r2SCAN with HSE06 band edges gives a sulfur-for-fluorine substitution in Au1 F1 O1 (R3̄) (assuming phase equilibrium with the bulk decomposition products) an E_form at the VBM (q = +1) of 4.36 eV, an E_form at the VBM (q = 0) of 5.70 eV and an E_form at the VBM (q = -1) of 8.77 eV.
r2SCAN+rVV10 gives Ca1 Te8 Y6 (Fm3̄m) a modulus of rigidity (G) of 33 GPa and a Young's modulus (Y) of 84 GPa.
r²SCAN predicts that Ba3Cu2O5 (Immm) has a mean Cu spin moment together with the spin it induces in its surroundings of 0.53 μB.
rigid-ion Morse (force field) predicts that gahnite (ZnAl₂O₄) has a volume of 9 A^3/atom. In experiments on it, the volume is 9.46 Å³/atom (diffraction).
r²SCAN gives Nd1 Ni1 Si2 (Cmcm) a C11 of 190 GPa, a C12 of 88.4 GPa, a C13 of 66.1 GPa, a C22 of 201 GPa, a C23 of 91.9 GPa and a C33 of 224 GPa.
r²SCAN gives Cu4 Fe1 Pd4 (I4/mmm) an interband imaginary permittivity ε″ at 0.5 eV of 49, an interband imaginary permittivity ε″ at 0.75 eV of 33, an interband imaginary permittivity ε″ at 1 eV of 33, an interband imaginary permittivity ε″ at 1.25 eV of 34, an interband imaginary permittivity ε″ at 1.5 eV of 32 and an interband imaginary permittivity ε″ at 2 eV of 22.
HSE06 with spin–orbit coupling predicts that electrons as charge carriers in Bi1 Ca2 O6 Y1 (R3) has a thermoelectric power at 300 K and a carrier density of 1e+18 cm⁻³ of -442 μV K⁻¹, a thermoelectric power at 300 K and a carrier density of 1e+19 cm⁻³ of -250 μV K⁻¹, a thermoelectric power at 300 K and a carrier density of 1e+20 cm⁻³ of -105 μV K⁻¹ and a thermoelectric power at 300 K and a carrier density of 1e+21 cm⁻³ of -64 μV K⁻¹.
PBEsol gives Be1 Cd5 S3 Se3 (P3m1) a calculated direct band gap of 0.717 eV.
r²SCAN predicts that Ca1 O3 Ti1 (R3̄) has a total (electronic + ionic) dielectric constant of 18. In experiments on Ca1 O3 Ti1 (Pnma), the static permittivity is 170 (ceramic, approximate).
r²SCAN predicts that the (101̄1) facet of Co1 Sb3 Zr5 (P6₃/mcm) (top layer Sb, then Zr and, on the other side, top layer Zr₂Co, then Sb) has a mean surface energy γ of 1.51 J/m2 and an azimuthally averaged mean surface stress (tensile > 0) of 1.8 N/m.
PBEsol+DMFT gives VRh (P4/mmm) (at 12 GPa) a largest long-lived d-shell local moment in the paramagnetic state of 0.329 μB, a maximum short-time (τ = 0) d-shell moment of 1.894 μB and a quasi-particle mass in units of the bare band mass of 1.326.
HSE06 predicts that ZnGaAlGeN4 (Pc) has a calculated bandgap energy of 3.9 eV.